Computed values

orthorhombic ordered CeOBr<sub>0.75</sub>Cl<sub>0.25</sub> in Amm2, no. 38 / HSE / calculated E<sub>g</sub> (direct): 3.26 eV
trigonal Pt<sub>2</sub>Zr<sub>4</sub>CN in P-3m1, no. 164 / HSE / calculated energy gap: 0.00 eV
tetragonal MnVYGe<sub>2</sub> in I-4m2, no. 119 / r²SCAN / mean atoms-in-molecules (AIM) basin volume for Y: 15.9 Å^3 / mean atoms-in-molecules (AIM) basin volume for V: 13.0 Å^3 / mean atoms-in-molecules (AIM) basin volume for Mn: 14.8 Å^3 / mean atoms-in-molecules (AIM) basin volume for Ge: 23.1 Å^3
rhombohedral Zn<sub>8</sub>CuCa<sub>3</sub> in R3m, no. 160 / r²SCAN / electric field gradient (EFG) V<sub>zz</sub> at copper nuclei: -0.78 ×10²¹ V/m² / EFG asymmetry (Cu): 0.00 / magnitude of e²qQ/h at the Cu site: 4.16 MHz / highest-frequency Cu NQR line: 2.08 MHz
tetragonal SnAg<sub>9</sub>Mg<sub>2</sub> in P4/mmm, no. 123 / r²SCAN / CIELAB lightness L*: 89 / color coordinate a*: 3 / b* (CIELAB color): 11 / C*: 11
zircon-type ScPO4 in I41/amd / PBE0 / calculated energy gap: 7.48 eV; vs lab value: optical gap 7.5 eV (powder, exciton peak in VUV luminescence excitation spectrum)
monoclinic C<sub>8</sub>H<sub>10</sub>P<sub>2</sub> in P2<sub>1</sub>/c, no. 14, pressurized to 1 GPa / r2SCAN+D3(BJ) (remark: doubtful) / directionally averaged hole effective mass (harmonic mean): 2.946 m0
CeZrMoO6 in P42nm / r2SCAN+U / effective density of states at the valence band edge at 300 K: 3.6e+20 cm^-3 / splitting between the top valence band and the next same-spin band: 0.00 eV / ΔE to VB top of opposite spin: 1.35 eV
monoclinic NaSH·H<sub>2</sub>O in C2/m, no. 12 / r2SCAN+rVV10 shifted to the HSE06 gap / lowest photon energy with direct absorption coefficient α<sub>dir</sub> ≥ 1 μm⁻¹: 4.86 eV / calculated absorption edge offset above E<sub>g</sub>: 0.08 eV / lowest photon energy with direct absorption coefficient α<sub>dir</sub> ≥ 10 μm⁻¹: 5.79 eV / direct optical absorption coefficient α at λ = 589 nm: 0.00 per μm / theoretical maximum power conversion efficiency of a 0.5 μm thick solar cell from direct absorption: 0.0 %
monoclinic Al<sub>4</sub>GaBAs<sub>6</sub> in Cm, no. 8 / GFN1-xTB (tight binding) / wavenumber of the lowest-lying optical phonon at the Brillouin zone centre (negative if imaginary): 28.56 cm⁻¹
CaBi2Ta2O9 in Cmc21, W on Ta's site / HSE / trap level E<sub>t</sub> − E<sub>v</sub> (0/+): 3.16 eV / donor ionization energy (0/+): 1.09 eV / acceptor ionization energy (-/0): 4.05 eV
81SnO<sub>2</sub>-8.3Ga<sub>2</sub>O<sub>3</sub>-5.4Al<sub>2</sub>O<sub>3</sub>-5.4In<sub>2</sub>O<sub>3</sub> glass (mol%) / r2SCAN+rVV10 (remark: a learned potential made the glass) / mean Born effective charge (BEC) on aluminum atoms: 2.98 e / mean Born effective charge (BEC) on gallium atoms: 3.11 e / mean Born effective charge (BEC) on indium atoms: 3.38 e / mean Born effective charge (BEC) on oxygen atoms: -2.05 e / mean Born effective charge (BEC) on tin atoms: 4.07 e
RbAgC2 in P4/mmm, (110) surface, 18.9 Å film / HSE / surface electron affinity: 2.11 eV
rhombohedral In<sub>6</sub>AlAs<sub>6</sub>Bi in R3m, no. 160 / SOGGA / mean atomic volume: 28.4 Å³/atom
hexagonal Ru<sub>6</sub>CaP<sub>4</sub> in P-6m2, no. 187, selenium atom occupying a phosphorus lattice site (9-fold site), sublattice concentration 1/12 / HSE / average DOS within approximately ±0.4 eV of the Fermi level: 0.327 states/eV per atom
tetragonal Pt<sub>4</sub>Ni<sub>3</sub>Ta (114) in I4/mmm, no. 139, terminated by Pt4Ni3Ta over Pt4Ni3Ta / r²SCAN / half the trace of the surface stress tensor (tensile positive): 2.9 N/m
BaLa2Ag2Sn2 in R-3m / r²SCAN / Drude plasma frequency: 0.57 eV / root mean square (RMS) electron velocity on the Fermi surface: 2.38 ×10⁵ m/s / λ × ρ<sub>0</sub>: 390 ×10⁻¹⁶ Ω m² / lowest plasma frequency ω<sub>p</sub>: 0.55 eV / ω<sub>p</sub>,max: 0.61 eV / ρλ product along the best axis: 313 ×10⁻¹⁶ Ω m²
orthorhombic La<sub>3</sub>P<sub>2</sub>S in Immm, no. 71 / r²SCAN / line resistivity at 8 nm linewidth and 300 K (square cross-section, r2SCAN with any spin-orbit coupling correction): 41.0 μΩ cm / Drude relaxation time at 300 K: 17.4 fs / Ziman resistivity ρ<sub>e</sub>-ph at T = 77 K (r²SCAN plus SOC correction, if any): 2.64 μΩ cm / intraband plasma energy at the r2SCAN level: 3.77 eV / (1/ρ)(dρ/dT) of the phonon-limited resistivity at 300 K in r2SCAN with any SOC correction: 0.374 % per K / resistivity anisotropy ρ<sub>max</sub>/ρ<sub>min</sub> (r2SCAN, with any spin-orbit correction): 1.07
rhombohedral SrB<sub>2</sub>H<sub>6</sub> in R3m, no. 160 / r2SCAN+rVV10 shifted to the HSE06 gap / static refractive index n(0): 1.74 / optical permittivity ε<sub>opt</sub>: 3.03 / refractive index at 589 nm: 1.77 / double refraction at long wavelengths: 0.066 / refractive-index anisotropy at 589 nm: 0.069 / Abbe number: 37
AgAl<sub>x</sub>Ga<sub>1−x</sub>Se<sub>2</sub> (x = 0.75) in I-42d, no. 122, random substitutional alloy / r²SCAN / mean atomic volume: 24.7 Å³/atom
triclinic TaZnO<sub>3</sub>F in P-1, no. 2 / r²SCAN / hull distance: 33 meV per atom / cohesive energy: 5.85 eV/atom / mass per unit volume: 6.81 g/cm^3 / SOC-corrected formation energy: -2.707 eV/atom
MnFe4CoSb4 in I-4 / r²SCAN (remark: the magnetic order is undecided) / largest local moment: 4.20 μB / magnetic polarization J: 1.09 T / magnitude of the spin polarisation of the Fermi-level density of states: 37 % / energy of the lowest non-ferromagnetic order relative to the ferromagnetic state: 2 meV per magnetic atom
Rb<sub>2</sub>SnCl<sub>6</sub> (100) on K<sub>2</sub>PdCl<sub>4</sub> (001) / r2SCAN+rVV10 with HSE06 band edges / E<sub>v</sub>(Rb<sub>2</sub>SnCl<sub>6</sub>) - E<sub>v</sub>(K<sub>2</sub>PdCl<sub>4</sub>): -1.14 eV / E<sub>c</sub>(Rb<sub>2</sub>SnCl<sub>6</sub>) - E<sub>c</sub>(K<sub>2</sub>PdCl<sub>4</sub>): -0.417 eV
tetragonal InRbS<sub>2</sub> in I4/mcm, no. 140 / r2SCAN+rVV10 / hull distance: 24 meV per atom / cohesive energy: 3.56 eV/atom / mass per unit volume: 4.10 g/cm^3